Calculated properties

Calculations on zinc-blende InP (space group F-43m) (-1% uniaxial strain along [111]) with PBEsol (remark: without LO-TO splitting) yield a top zone-centre optical mode of 299 cm^-1. As measured, InP (F-43m) has a highest zone-centre phonon of 304 cm⁻¹ (at room temperature, by Raman scattering, on a single crystal).

Calculations on Al₂PSb (space group P-4m2) (uniaxial strain ε = +1% along [100]) with PBEsol yield a cell parameter along the c axis of 5.785 Å, a density of 3.494 g/cm³, a mean nearest-neighbor separation of 2.472 Å, a min. Sb–1NN distance of 2.612 Å, a longest Sb bond length in the first coordination shell of 2.617 Å and a strain averaged over the two transverse directions of -0.265 %.

With HSE06, we obtain for PbSbO₂Cl (space group Cmcm) a ΔHf of -1.28 eV/atom.

With r²SCAN, we obtain for VCdAgO₄ (space group I-4) a density of 4.71 g/cm³ and a cohesive energy Ec of 4.51 eV/atom.

Calculations on Ca₃SiH₂ (space group Pnma) with an optimally tuned hybrid yield a calculated band-gap energy of 0.89 eV.

Calculations on WUKO₆ (space group P4/nmm) with r2SCAN+U yield a density of 6.81 g/cm³ and a formation energy with respect to competing phases of 37 meV/atom.

Calculations on PdMg₂H₄ (space group I-42m) with r2SCANh yield a calculated smallest valence-to-conduction band separation at the same k-point of 3.28 eV, a density of 3.40 g/cm³ and a formation energy with respect to competing phases of 30 meV/atom.

With r2SCAN+rVV10, we obtain for α-ZrNI (space group Pmmn) a calculated smallest valence-to-conduction band separation at the same k-point of 1.66 eV.

With r²SCAN, we obtain for OsW₃ScB₅ (space group Cmcm) a density of 13.29 g/cm³, a cohesive energy Ec of 7.16 eV/atom and a DOS at the Fermi level of 0.35 per eV per atom.

Calculations on AlCd₂Li₂P₃ (space group Imm2) with r²SCAN yield a conduction-band effective mass of 0.33 m_e.

Calculations on PtPdSi (space group P-62m) with PET-OMat-S (machine-learned potential) yield a G_Hill of 52.03 GPa, a modulus of elasticity (Hill average) of 142.9 GPa, an elastic constant C11 of 267.9 GPa, an elastic constant C12 of 188.8 GPa, an elastic constant C13 of 153.5 GPa and an elastic constant C33 of 206.8 GPa.

Calculations on α-NaS with HSE06 yield a calculated direct band gap of 2.864 eV.

With rev-vdW-DF2, we obtain for tetragonal LaC₂ (space group I4/mmm) a density of states N(E) averaged over approximately EF ± 0.2 eV of 0.338 states/eV per atom and an average band velocity magnitude at EF of 7.272 10⁵ m/s.

Calculations on AuRbSe (space group Cmcm) with HSE06 yield a calculated band-gap energy of 2.69 eV.

With PET-MAD-S 1.6 (machine-learned potential), we obtain for AlBNP (space group P3m1) (under biaxial strain of +2.4% in the (0001) plane, other dimensions fixed) a strain-induced change in total energy of 16.86 meV/atom and a ⟨σ∥⟩ (tension positive) of 9.351 GPa.

Calculations on Mg2Ti4C3O3 (space group Pmma) with r²SCAN yield a ΔHf of -1.93 eV/atom.

With HSE06, we obtain for BeBaF₄ (space group I4₁/a) a calculated smallest valence-to-conduction band separation at the same k-point of 9.92 eV.

With HSE06, we obtain for Ca₃Na₂Sb₄ (space group P2₁/c) a calculated smallest valence-to-conduction band separation at the same k-point of 1.14 eV.

Calculations on UMn3B2 (space group P6/mmm) with r²SCAN yield a magnetic moment of 0.62 μB per atom.

With r2SCAN+rVV10, we obtain for MgCs₂H₄ (space group I4/mmm) a density of 3.70 g/cm³, a formation energy with respect to competing phases of 0 meV/atom and a cohesive energy Ec of 2.18 eV/atom.

Calculations on GaP (under biaxial strain of -1.2% in the (001) plane) with revPBE yield a conduction-band effective mass of 0.32 m_e. In the lab, unstrained GaP (zincblende, F-43m) shows an electron mass of 0.35 m_e.

Calculations on UNaCs₂Cl₆ (space group Fm-3m) with r2SCAN+rVV10 yield an atomic volume of 31.9 Å3/atom.

With r²SCAN, we obtain for NiCo₃Nb₂ (space group P6₃/mmc) an atomic volume of 13.0 Å3/atom.

With r²SCAN, we obtain for Gd₄O₂N₃H (space group R3m) a site magnetic moment (max.) of 6.90 Bohr magnetons, a magnetization of 0.00 T and an energy advantage of parallel spin alignment over the best alternative arrangement of -3 meV per magnetic atom.